Simulation summary

orthorhombic Na$_2$MnGaF$_8$ (Cmmm); r²SCAN+U; net spin moment: 0.0 μB per atom
CeFe2GeO6 (C2/m); r²SCAN+U; net spin moment: 0.0 μB per atom
Cr2VSe4 (C2/m); r²SCAN with spin–orbit coupling; magnetic anisotropy constant K: 0.20 MJ/m³; MAE: 0.057 meV per magnetic atom
monoclinic Na$_3$InP$_2$O$_8$ (C2/m); PBEsol; m$_e$*: 0.51 m_e
orthorhombic CsAuCdTe$_2$ (Cmme); LDA; volume per atom: 34 Å^3/atom
monoclinic BeAlH$_5$ (P2$_1$); r2SCAN; electron effective mass at 12° from the c axis: 0.73 m_e; electron effective mass at 12° from the normal to the bc plane: 2.2 m_e; electron effective mass m$_e$* along the b direction: 2.7 m_e
tetragonal UOAt (P4/nmm); r²SCAN+rVV10; net spin moment: 1.0 μB per atom
monoclinic cobalt disulfide (C2/m); HSE06; calculated bandgap energy: 0.0 eV; vs measured: CoS2 (Pa-3): band gap = 0 eV (a metal, no gap)
triclinic C$_{16}$H$_{14}$O$_6$ (P$\bar{1}$); r²SCAN+rVV10; energy above the hull (EAH): 250 meV per atom; E$_{coh}$: 5.11 eV per atom; density: 1.59 g cm⁻³
monoclinic Fe$_2$TaTe$_3$ (P2$_1$/m); r²SCAN+rVV10; rms displacement of Fe along the a axis at 298 K: 0.099 Å; √⟨u_b²⟩ of Fe at 298 K: 0.097 Å; √⟨u_c²⟩ of Fe at 298 K: 0.094 Å; rms displacement of Ta along the a axis at 298 K: 0.091 Å; √⟨u_b²⟩ of Ta at 298 K: 0.102 Å; √⟨u_c²⟩ of Ta at 298 K: 0.085 Å
LaRh5P2 (Immm); r2SCAN; mean Bader basin volume V$_{Bader}$ of La: 19.5 Å³; mean Bader basin volume V$_{Bader}$ of Rh: 16.1 Å³; mean Bader basin volume V$_{Bader}$ of P: 12.9 Å³
hexagonal Y$_4$Al$_3$ (P6/mmm); r2SCAN; logarithmic volume derivative of the magnetic moment: 0.07; incompressibility K: 62.2 GPa